Simulation summary

AuNiF5 [C2/c] by r2SCAN+U -> mean electron mass 18.00 electron masses
PdRu2Ti3 [P4/mmm] by r2SCAN -> unscreened plasma energy of free electrons 4.08 eV, least unscreened plasma energy over polarisations 4.01 eV, lowest plasmon 10.95 eV, sunlight absorbed by an opaque piece 44 %, daylight through a 10 nm film 19 %, width of hyperbolic range 0.00 eV
AgIrRb2H6 [P-3m1] by r2SCAN -> field gradient Vzz (H) 1.16 ×10²¹ V/m², field gradient's asymmetry (H) 0.04, quadrupole coupling size (H) 0.080 MHz, highest NQR line (H) 0.061 MHz
NbZrSc2N4 [P2/m] by r2SCAN -> reflectance (450 nm) 21 %, reflectance (550 nm) 64 %, reflectance (633 nm) 75 %, reflectance (650 nm) 76 %
LiSrP [P63/mmc] by r2SCAN -> energy of formation -1.16 eV per atom
SnSc3B [Pm-3m] by r2SCAN -> plasma energy 1.5 eV, root mean square Fermi speed 0.26 ×10⁶ m/s, coupling weighted logarithmic mean phonon energy 28 meV, coupling weighted root mean square phonon energy 39 meV, lambda times mean square phonon energy 240 meV², phonon energy below which half of lambda lies 22 meV
Sr5Ga6O14 [P21/c], Li on Sr's site, site 4e at 0.16 0.09 0.47, in the growth that favours it most by r2SCAN with HSE06 band edges (remark: further charges may be stable) -> formation energy with Fermi level at valence band top (charge +1) 1.18 eV, formation energy with Fermi level at valence band top (charge 0) 1.06 eV, formation energy with Fermi level at valence band top (charge -1) 2.41 eV
Ba4PbZr3O12 [Im-3m] by r2SCAN -> field gradient's asymmetry (Zr) 0.00, quadrupole coupling size (Zr) 3.90 MHz, highest NQR line (Zr) 1.17 MHz
SmNa3Br6 [R-3], Hf substitutional on Sm (Hf_Sm) by r2SCAN+rVV10 with HSE06 band edges (remark: 4f levels left out) -> transition level above valence band (+1/0) 3.91 eV, transition level below conduction band (+1/0) 1.68 eV, transition level above valence band (0/-1) 5.29 eV, transition level below conduction band (0/-1) 0.30 eV
NpHS [P-6m2] by r2SCAN -> field gradient Vzz (H) -0.55 ×10²¹ V/m², field gradient's asymmetry (H) 0.14, quadrupole coupling size (H) 0.038 MHz, highest NQR line (H) 0.030 MHz, field gradient Vzz (S) 1.50 ×10²¹ V/m², field gradient's asymmetry (S) 0.17
Ti2Hf2N3 [Imm2] by MACE-MPA-0 (machine-learned potential) -> lowest optical phonon at the zone centre (negative if imaginary) 116.5 cm⁻¹
ZrGdO4 [Pbam] by r2SCAN+rVV10 -> energy of formation -3.51 eV per atom
AlBa2O3F [P4/nmm] by r2SCAN shifted to the HSE06 gap -> onset of direct absorption at 1 per μm 5.41 eV, calculated onset above band gap 0.95 eV, onset of direct absorption at 10 per μm 6.13 eV, direct absorption at 589 nm 0.00 per μm, efficiency of an ideal solar cell 0.5 μm thick by direct absorption 0.0 %
Mg2AuAl [P63/mmc], (10-10) surface, ending in half a plane of Al over Mg2Au by r2SCAN -> work function 3.78 eV
diniobium trioxide (Nb2O3) [C2/c] by r2SCAN -> interband ε2 (3 eV) 9.5, interband ε2 (5 eV) 4.5
C6H7BrO3 [P212121], F on O's site by HSE06 -> transition level above valence band (+1/0) 2.50 eV, transition level below conduction band (+1/0) 2.87 eV, transition level above valence band (0/-1) 3.94 eV, transition level below conduction band (0/-1) 1.43 eV
SnCu3 [I4/mmm] by r2SCAN -> volume 14.0 Å³ per atom [experiment: SnCu3 (Cmcm): volume = 14.29 Å³/atom (293 K, diffraction)]
IrAg3F8 [C2] by r2SCAN -> energy above hull 30 meV/atom, cohesive energy 3.33 eV/atom, density 6.25 g/cm³, formation energy with spin-orbit coupling -1.448 eV/atom
Cu15Sb4BTe20 [I-4] by r2SCAN -> volume 26.8 Å³ per atom
SnY4Te2S [Imma] by r2SCAN+rVV10 -> mean Bader charge (Y) 1.68 e, mean Bader charge (Sn) -2.04 e, mean Bader charge (Te) -1.48 e, mean Bader charge (S) -1.71 e
delafossite AgInO2 [R-3m], Ag 3d core level, reference: silver, in space group 225 by r2SCAN -> binding energy from the valence band top 367.30 eV, binding energy shift -1.00 eV, initial state part of the shift -1.94 eV, screening part of the shift 0.94 eV
zinc metasilicate (ZnSiO3) [Ibam], +2% strain along the [001] axis, no transverse cell relaxation by AM05 -> mean electronic relative permittivity 2.685, long-wavelength refractive index (mean over directions) 1.639 [experiment: unstrained ZnSiO3 (amorphous): refractive index = 1.65 (at 589 nm)]
ZrNCl [R-3m] by HSE06 -> calculated least direct gap 3.18 eV, calculated band gap with spin-orbit coupling 2.73 eV [experiment: smallest direct gap = 3.4 eV (at an unstated temperature, by optical absorption), band gap = 2.5 eV]
CdZnSn2N4 [Pmn21] by HSE06 -> calculated least direct gap 0.85 eV, calculated band gap with spin-orbit coupling 0.85 eV
AlPd3La2Ge4 [P-4m2] by r2SCAN -> unscreened plasma energy of free electrons 4.36 eV, least unscreened plasma energy over polarisations 2.59 eV, lowest plasmon 13.70 eV, sunlight absorbed by an opaque piece 45 %, daylight through a 10 nm film 26 %, width of hyperbolic range 0.00 eV
HgAg2GeS2Te2 [C2], uniaxial strain ∥ [010]: -4.5% by PBEsol -> lowest optical phonon at the zone centre (negative if imaginary) 23.77 cm⁻¹
interface between Cd(0001) and Ta-terminated TaN(10−12) (tungsten carbide structure) by r2SCAN+rVV10 -> work of separation 2.57 J/m², work of adhesion (at most twice the metal's surface energy) 0.92 J/m², contact angle 0 degrees, spacing 1.77 Å
Y5Sb3 [P63/mcm] by r2SCAN+rVV10 -> nearest neighbours (Y–Sb) 3.04 Å, nearest neighbours (Y–Y) 3.15 Å
Cr2MnSe4 [C2/m] by r2SCAN (remark: without LO-TO splitting) -> top optical phonon 281 cm⁻¹
InRh2Ta2 [I4/mmm] by BEEF-vdW -> energy of formation -0.41 eV per atom
InTi3O [Cmcm] by HSE06 -> density of states within about 0.4 eV of the Fermi level 0.404 states/eV per atom
InY4S2 [P21/m], Ga substitutional on In (Ga_In), substituted fraction x = 1/4 by PBEsol -> substitution energy -0.12 eV